DFT results

## chromium diantimonide (Pnnm)
hybrid DFT (HSE06) results
m_spin(Cr): 3.45 Bohr magnetons
measured: ordered moment = 1.94 μB (marcasite, for Cr, neutron diffraction)